Calculated properties

Ca6N2Se3 (R-3c), at 300 K | r2SCAN meta-GGA | ω at 50% κ_ph accumulation: 59 1/cm | ω at 90% κ_ph accumulation: 182 1/cm
tetragonal AgGaTe₂ (I4̄2d, tetragonal), -2.25% uniaxial strain along [110] | r2SCAN meta-GGA | calculated band gap E_g: 0.77 eV [lab value: unstrained AgGaTe2 (chalcopyrite, I-42d): band gap = 1.32 eV (300 K)]
Au(001) on Mo2N(101) (anti-anatase structure) | r2SCAN+rVV10 | W_sep: 2.88 J/m2 | adhesion work (no more than twice the surface energy of the metal): 2.79 J/m2 | contact angle: 0 degrees | interfacial distance: 1.68 Å
tetragonal Ti₁₂IrIn₃ (P4/mmm, tetragonal) | r2SCAN meta-GGA | ρ: 6.43 g/cm^3
orthorhombic ZrRhPdAu (Pmmm, orthorhombic) | r2SCAN meta-GGA | unscreened plasma frequency: 2.63 eV | Fermi velocity v_F (rms): 5.67 ×10⁵ m/s | ρ_0λ product: 46.8 ×10⁻¹⁶ Ω m² | lowest Drude plasma frequency: 2.53 eV | maximum plasma energy ħω_p: 2.82 eV | electrical resistivity times electron mean free path (ρ·λ) for transport along the best axis: 43.3 ×10⁻¹⁶ Ω m²
cubic Ru₃IrGa₄ (Im3̄m, cubic) | r2SCAN+rVV10 | calculated band gap E_g: 0.00 eV
rhombohedral SiCl₃ (R3̄, rhombohedral), +2.25% shear strain between [1-100] and [11-20] | r2SCAN+D3(BJ) | strain energy per atom: 0.314 meV/atom | shearing stress (τ): 0.152 GPa
orthorhombic La₂S₃ (Pnma, orthorhombic) | HSE06 + spin-orbit coupling | undoped a-axis Seebeck coefficient at 900 K: -542 μV/K | intrinsic S_bb(900 K): -615 μV/K | thermoelectric power of the undoped crystal parallel to the c axis at 900 K: -529 μV/K
C12H14N2O10U (P-1) | r2SCAN+rVV10 | incompressibility: 13 GPa
monoclinic MgCrP₄O₁₂ (C2/c, monoclinic) | r2SCAN+U | ΔE_hull: 35 meV/atom | ρ: 2.99 g/cm^3
Al2STe2 (Imm2), on the lattice of Ga2STe2 | r2SCAN meta-GGA | calculated smallest direct gap: 2.904 eV
rhombohedral Fe₂Bi₃ (R3̄c, rhombohedral) | r2SCAN meta-GGA | maximum spin moment within an atomic sphere: 2.81 μ_B | energy of the lowest competing magnetic order relative to the lowest altermagnetic order: -176 meV per magnetic atom
tetragonal LaCuTa₂O₇Cl (P4/mmm, tetragonal) | r2SCAN shifted to the HSE06 gap | refractive index extrapolated to infinite wavelength: 2.07 | high-frequency dielectric constant ε_∞: 4.30 | 589 nm refractive index: 2.17 | birefringence Δn at long wavelengths: 0.008 | birefringence value (Δn) at λ = 589 nm: 0.061 | Abbe value: 11
orthorhombic PdSe2 (Pbca) | r2SCAN0 | calculated band gap E_g: 2.08 eV [lab value: band gap = 0.5 eV (layered pentagonal, optical transmission and reflection)]
tetragonal Hf₃ZrO₈ (P4̄m2, tetragonal), neutral O vacancy defect, O-rich | r2SCAN meta-GGA | E_f: 6.78 eV
orthorhombic CrAu₅ (Cmmm, orthorhombic), neutral antisite Cr on the Au sublattice (site 2 of 3), 24-atom cell, Au-rich | HSE06 hybrid DFT (remark: doubtful: it includes the strain energy of another functional's geometry) | E_f: 0.58 eV
hexagonal Ba₄Pt₉In₁₃ (P6̄m2, hexagonal) | r2SCAN meta-GGA | Fermi-level density of states: 0.43 per eV per atom
orthorhombic AgAlTe₂ (Pmn2₁, orthorhombic), at 300 K | r2SCAN+rVV10 | ω at 50% κ_ph accumulation: 24 1/cm | ω at 90% κ_ph accumulation: 91 1/cm
monoclinic Fe₂Co₂Ni₅ (C2/m, monoclinic) | r2SCAN meta-GGA | electron occupation of the 3d subshell per iron atom: 6.6 | normalized first moment of the occupied Fe 3d projected density of states about E_F: -3.37 eV | electron occupation of the 3d subshell per cobalt atom: 7.8 | normalized first moment of the occupied Co 3d projected density of states about E_F: -2.81 eV | electron occupation of the 3d subshell per nickel atom: 8.8 | normalized first moment of the occupied Ni 3d projected density of states about E_F: -2.43 eV
trigonal EuGaTeO₆ (P312, trigonal) | r2SCAN meta-GGA | enthalpy of formation: -2.04 eV atom⁻¹
orthorhombic FrFe₂S₃ (Cmcm, orthorhombic) | r2SCAN+rVV10 | electron DOS effective mass: 14 m_0 | N_C (300 K): 1.2e+21 per cm³ | energy separation to the next conduction band of the same spin: 0.00 eV | hole effective mass: 7.9 m_0 | valence-band density-of-states effective mass: 7.0 m_0 | effective density of states at the valence band edge at 300 K: 4.6e+20 per cm³
monoclinic Sr₅Pd₂ (C2/c, monoclinic) | r2SCAN meta-GGA | ρ × λ (worst axis): 55.7 ×10⁻¹⁶ Ω m²
cubic MnTa₄Se₈ (F4̄3m, cubic) | r2SCAN meta-GGA | electron DOS effective mass: 3.1 m_0 | N_C (300 K): 1.4e+20 per cm³ | energy separation to the next conduction band of the same spin: 0.00 eV | hole effective mass: 3.6 m_0 | valence-band density-of-states effective mass: 8.8 m_0 | effective density of states at the valence band edge at 300 K: 6.6e+20 per cm³
cubic Zn₄B₆O₁₃ (I4̄3m, cubic), n-type conduction | r2SCAN + spin-orbit coupling | S (600 K, doping 1e+18 cm⁻³): -526 μV/K | S (600 K, doping 1e+19 cm⁻³): -330 μV/K | S (600 K, doping 1e+20 cm⁻³): -150 μV/K | S (600 K, doping 1e+21 cm⁻³): -39 μV/K